Calculations on tetragonal Ca3SnTe4 (calcium tin telluride) (#139) with r2SCAN+rVV10 yield an atomic volume of 32.1 Å³/atom.

With r2SCAN, we obtain for NiPd (R-3m) an atomic volume of 13.1 Å³/atom.

With r2SCAN, we obtain for orthorhombic BAsO3 (#43) an enthalpy of formation of -1.84 eV per atom.

With r2SCAN, we obtain for tetragonal ScZr2Ga2 intermetallic (#127) a density of 6.08 g/cm^3, a signed distance to the hull of all other phases (positive above) of 9 meV atom⁻¹, a cohesion energy of 4.84 eV per atom and a N(E_F) of 0.80 per eV per atom.

Calculations on tetragonal LiZnPS4 (#82) with PBEsol yield a length of lattice vector a of 5.723 Å, a c-axis length of 8.891 Å, a density of 2.640 g/cm^3, a ⟨d_NN⟩ of 2.143 Å, a d_min(S–first shell) of 2.053 Å and a longest center-to-vertex distance in the S coordination polyhedron of 2.415 Å. Experiment gives it a = 5.738, c = 8.914 Å (diffraction).

With PBEsol, we obtain for Heusler ScPd2Al (Fm-3m) an atomic volume of 15.7 Å³/atom.

With r2SCAN, of the electrons alone, we obtain for cubic ordered PbBr0.5Cl1.5 (#224) a double refraction of 0.000 and a RI of 2.123.

With PBEsol, we obtain for Al (Fm-3m) (+0.5% uniaxial strain along [110]) an atomic volume of 16.2 Å³/atom. Experimentally, unstrained Al (Fm-3m) has a volume of 16.41 Å³/atom (diffraction).

With PBEsol, we obtain for hexagonal HfWN2 (hafnium tungsten nitride) (#187) an enthalpy of formation of -1.05 eV per atom.

With r2SCAN, we obtain for tetragonal Pt4Zn5Ge3 (platinum zinc germanide) (#111) an enthalpy of formation of -0.41 eV per atom.

Calculations on orthorhombic GaSbH2Cl2 (#44) with r2SCAN+D4 yield a total magnetic moment per atom of 0.00 μB per atom.

Calculations on trigonal SrZn2As2 (strontium zinc arsenide) (#164) (cell parameters taken from SrZn2Sb2) with PET-OMAD-S (machine-learned potential) yield a C44 of 17.76 GPa, a Hill-averaged Poisson ratio of 0.134, a polycrystalline P-wave velocity of 3.274 km s⁻¹, a polycrystalline shear wave velocity of 2.129 km s⁻¹ and an elastic Debye temperature θ_D of 233.6 K.

Calculations on orthorhombic Rh2PbGe (rhodium lead germanide) (#59) with r2SCAN yield a density of 11.25 g/cm^3, a signed distance to the hull of all other phases (positive above) of -35 meV atom⁻¹, a cohesion energy of 4.80 eV per atom and a N(E_F) of 0.32 per eV per atom.

Calculations on cubic Ba2TlIn intermetallic (#225) with r2SCAN yield a density of 6.35 g/cm^3, a signed distance to the hull of all other phases (positive above) of 39 meV atom⁻¹, a cohesion energy of 2.66 eV per atom and a N(E_F) of 0.74 per eV per atom.

With r2SCAN, we obtain for delta′-NbN an orientation-averaged ρλ product of 25.08 10⁻¹⁶ Ω m², a ρ_0λ within the basal plane of 28.73 10⁻¹⁶ Ω m², a ρλ along the c-axis of 20.00 10⁻¹⁶ Ω m², a Hill-averaged Poisson ratio of 0.238, a polycrystalline P-wave velocity of 8.600 km s⁻¹ and a polycrystalline shear wave velocity of 5.043 km s⁻¹. In the lab, NbN (hexagonal epsilon-NbN, P63/mmc) shows a Poisson's ratio of 0.272 (ceramic, 300 K, ultrasonic interferometry), a longitudinal speed of sound of 8.77 km/s (ceramic, 300 K, ultrasonic interferometry) and a transverse speed of sound of 4.91 km/s (ceramic, 300 K, ultrasonic interferometry).

Calculations on hexagonal TiVB4 (titanium vanadium boride) (#191) with r2SCAN yield a r2SCAN resistivity of a square wire of width 8 nm at room temperature of 17.8 μΩ-cm.

Calculations on tetragonal NiCr2O4 (nickel chromium oxide) (#141) with PBE+U yield a density of 5.04 g/cm^3. Measurements on NiCr2O4 (spinel, Fd-3m) find a density of 5.27 g/cm³.

With PBEsol, we obtain for rhombohedral KNbO3 (R3m) (+1% uniaxial strain along [0001]) an atomic volume of 12.9 Å³/atom. Measurements on unstrained KNbO3 (P4mm) find a volume of 12.98 Å³/atom (diffraction).

Calculations on zinc-blende GaAs (#216) (-2.4% [110] uniaxial strain) with PBEsol yield an elastic strain energy of 4.763 meV atom⁻¹ and a σ_uniaxial (tensile > 0) of -2.794 GPa.

Calculations on a free-standing 2D crystal of trigonal ordered InSe0.5S0.5 (#164) (N = 4 layers) with SevenNet-0+D3(BJ) (machine-learned potential) yield a cleaving energy of 0.29 J/m2.

With rev-vdW-DF2, we obtain for tetragonal CdSn3S4 (cadmium tin sulfide) (#99) (under 4 GPa) an atomic volume of 21.1 Å³/atom.

Calculations on a 4H-SiC drift region 40 µm thick with a doping level of 2 × 10¹⁵ cm⁻³ with VASP (PBE) (remark: an upper limit) yield a tunneling current density at breakdown (log10) of -20 A/cm².

With r2SCAN, we obtain for hexagonal YPt2Sn intermetallic (#194) an enthalpy of formation of -1.08 eV per atom.

Calculations on tetragonal Mg2PdIn intermetallic (#123) with r2SCAN+rVV10, for the best-conducting or the mean polarisation yield a lowest plasmon energy (best-conducting or mean polarization) of 12.69 eV.